Task: estimate the Boltzmann equation in the hybrid HSE06 result for Lu2Si2O7 (C2/m) (temperature: 300).
Answer: average lattice thermal conductivity at 300 K from the Boltzmann transport equation (HSE06) 9.95 W/m-K, HSE06 Boltzmann-transport lattice thermal conductivity κ_l along the poorest-conducting direction at 300 K 7.78 W/m-K, anisotropy factor κ_lat(max)/κ_lat(min) at T = 300 K from the BTE with the HSE06 hybrid functional 1.52, average phonon linewidth-to-frequency ratio at 300 K from the Boltzmann transport equation with HSE06 1.55 % and relative coherence contribution to the lattice thermal conductivity at 300 K (BTE, HSE06) 2.09 %
When it is measured, the thermal conductivity is 8.7 W/(m K) (polycrystal, 295 K, steady-state thermoreflectance).

Task: estimate the Boltzmann equation in the hybrid HSE06+D3 result for SSeSi (P21/c, No. 14) (temperature: 300).
Answer: average lattice thermal conductivity at 300 K from the Boltzmann transport equation (HSE06) 4.37 W/m-K, HSE06 Boltzmann-transport lattice thermal conductivity κ_l along the poorest-conducting direction at 300 K 1.68 W/m-K, anisotropy factor κ_lat(max)/κ_lat(min) at T = 300 K from the BTE with the HSE06 hybrid functional 4.43, average phonon linewidth-to-frequency ratio at 300 K from the Boltzmann transport equation with HSE06 0.78 % and relative coherence contribution to the lattice thermal conductivity at 300 K (BTE, HSE06) 1.91 %